{"formula": "WN (MoC type, hexagonal, P-6m2, 2 atoms per cell)", "source": "experimental", "cell volume [Å³]": 20.61}
{"formula": "KInS2 (α-NaFeO2 type, R-3m, hexagonal axes, 12 atoms per cell, 298 K)", "source": "experimental", "cell volume [Å³]": 283.4}
{"formula": "La3Al (Pm-3m, 4 atoms per cell, single crystal, 100 K, single-crystal X-ray diffraction)", "source": "experimental", "cell volume [Å³]": 129}
{"formula": "GdF3 (Pnma, Z = 4, 295 K, powder XRD)", "source": "experimental", "cell volume [Å³]": 202}